Calculated properties

Calculations on monoclinic Cs2Sn3Se7 (space group C2/c, no. 15) with r²SCAN+rVV10 yield a distance between the nearest tin and selenium atoms of 2.53 Å and a distance between the nearest cesium and selenium atoms of 3.63 Å.
Calculations on orthorhombic MnPtSi (space group Pnma, no. 62) with DFT (r2SCAN) yield a computed band-gap energy (incl. SOC) of 0.00 eV.
With rMS-RPBEl, we obtain for Ba2ScRuO6 (space group Fm-3m) (remark: not the ground state) a mean atomic volume of 13.9 Å3/atom.
Experiment gives Ag2WO4 (Fd-3m) a band gap of 3.21 eV (powder, diffuse reflectance). With hybrid DFT (HSE06), we obtain for γ-Ag2WO4 a computed E_g of 3.34 eV.